AlO (Imm2), -3% biaxial strain in the (010) plane
functional: PBE0
calculated lowest direct bandgap: 3.761 eV

Lu4Se3O4 (#38)
functional: DFT-HSE06
remark: doubtful: the k-mesh, or the interpolation on it, may be too coarse
calculated lowest direct bandgap: 1.715 eV

C6Br6 (#14), constrained to the C6Cl6 lattice
functional: HSE06+D3(BJ)
remark: doubtful: the cell isn't fully relaxed
calculated lowest direct bandgap: 3.621 eV

2H-ScCuO2 (#194), sheared by +1.12% between the [0001] and [11-20] axes
functional: DFT-HSE06
calculated lowest direct bandgap: 3.772 eV
experimental value: unstrained ScCuO2 (3-layer polytype, R-3m): optical gap 3.88 eV (powder, UV-vis absorption spectra)